First-principles data

crystal & symmetry & case & theory & remark & result & measured \\
\hline
LaPd2Al & P63/mmc & - & HSE06 & - & density of electronic states g(E) within roughly 0.2 eV on either side of the Fermi level 0.455 states/eV per atom & - \\
SrMg2Hg2 & I4/mmm & +1.6% biaxial strain in the (100) plane & HSE06 & doubtful: the k-mesh, or the interpolation on it, may be too coarse & density of electronic states g(E) within roughly 0.2 eV on either side of the Fermi level 0.500 states/eV per atom; total energy per atom referenced to zero strain 3.258 meV atom⁻¹; direction-averaged in-plane stress σip (positive for tension) 1.106 GPa & - \\
NaLi2CrO4 & I-42m & (100) facet, 10.0 Å film & PBEsol & - & density of electronic states g(E) within roughly 0.2 eV on either side of the Fermi level 0.428 states/eV per atom; spin polarization around the Fermi energy 99.99 %; largest on-site spin moment 0.885 μB & - \\
Heusler NbCo2Al & Fm-3m & - & LAK & - & density of electronic states g(E) within roughly 0.2 eV on either side of the Fermi level 0.205 states/eV per atom; Fermi-surface average of vF 4.483 10⁵ m/s; spin polarization around the Fermi energy 96.29 %; largest on-site spin moment 1.368 μB & ordered moment = 0.67 μB (for Co) \\
Mg4ZnGa & P4/mmm & +3% uniaxial strain along [100] & r2SCAN & - & density of electronic states g(E) within roughly 0.2 eV on either side of the Fermi level 0.334 states/eV per atom; uniaxial stress (tension positive) 1.353 GPa & - \\
Pd2Au8Ag & C2/m & (001) facet, 12.3 Å film & optB88-vdW & - & density of electronic states g(E) within roughly 0.2 eV on either side of the Fermi level 0.323 states/eV per atom & - \\
InPbTe & R-3m & - & LDA & - & density of electronic states g(E) within roughly 0.2 eV on either side of the Fermi level 0.127 states/eV per atom & - \\
Pd5Ge & C2/m & on the lattice of Ni5Ge & BEEF-vdW & - & density of electronic states g(E) within roughly 0.2 eV on either side of the Fermi level 0.592 states/eV per atom & - \\
InSb2Se & - & isolated sheet, two layers, parallel, Sb over Se & r²SCAN+D3(BJ) & - & density of electronic states g(E) within roughly 0.2 eV on either side of the Fermi level 0.417 states/eV per atom; bilayer E_bind per unit area 0.305 J m⁻² & - \\
TiRhCuGa & F-43m & -2.4% biaxial strain in the (111) plane & rMS-RPBEl & - & density of electronic states g(E) within roughly 0.2 eV on either side of the Fermi level 0.725 states/eV per atom; Fermi-surface average of vF 3.105 10⁵ m/s; total energy per atom referenced to zero strain 15.22 meV atom⁻¹; direction-averaged in-plane stress σip (positive for tension) -7.376 GPa & - \\
Rh4NiZn & C2/m & (010) facet, 7.9 Å film & HSE06 & - & density of electronic states g(E) within roughly 0.2 eV on either side of the Fermi level 0.835 states/eV per atom & - \\
CuCdGe2As4 & I-4 & -1.2% biaxial strain in the (001) plane & HSE06 & doubtful: the average over energy may be far from the value at the Fermi level itself, and can even change the other way & density of electronic states g(E) within roughly 0.2 eV on either side of the Fermi level 0.379 states/eV per atom & - \\
TiIn3 & I4/mmm & - & r²SCAN+SOC & - & density of electronic states g(E) within roughly 0.2 eV on either side of the Fermi level 0.485 states/eV per atom & - \\
Pd2AuIn4 & C2/m & - & PBEsol & - & density of electronic states g(E) within roughly 0.2 eV on either side of the Fermi level 0.401 states/eV per atom & - \\
HfZrVN3 & P3m1 & on the lattice of HfZrTiN3 & HSE06 & - & density of electronic states g(E) within roughly 0.2 eV on either side of the Fermi level 0.408 states/eV per atom & - \\
FeMgSe & P-3m1 & - & SOGGA & - & density of electronic states g(E) within roughly 0.2 eV on either side of the Fermi level 0.636 states/eV per atom; spin polarization around the Fermi energy -59.07 %; largest on-site spin moment 2.310 μB & - \\